Within r²SCAN+rVV10, Hf2Bi (space group C2/m) (no spin) is found to have a V/N of 22.9 Å³/atom.
Al2 In1 S2 Se1 (space group C2/m, No. 12) was studied in r²SCAN+D3(BJ), where its V/N equals 24.7 Å³/atom.
alpha-cristobalite GaPO₄ was studied in HSE, where its V/N equals 14.9 Å³/atom. When it is measured, the volume is 13.89 Å³/atom (diffraction).
F6 Mg1 Rh1 (space group R-3, No. 148) was studied in r²SCAN, where its V/N equals 12.2 Å³/atom.
Within r²SCAN, Ta2Nb4As3P3 (space group Cm) is found to have a V/N of 16.7 Å³/atom.
Cu2 Ge1 S2 Se1 (space group Imm2, No. 44) was studied in r²SCAN, where its V/N equals 19.3 Å³/atom.
Within BEEF-vdW, Mg2 Pd1 Sr1 (space group Cmcm, No. 63) is found to have a V/N of 25.9 Å³/atom.
Within r²SCAN, Ca2 O9 Rb2 Si3 (space group Pc, No. 7) is found to have a V/N of 16.2 Å³/atom.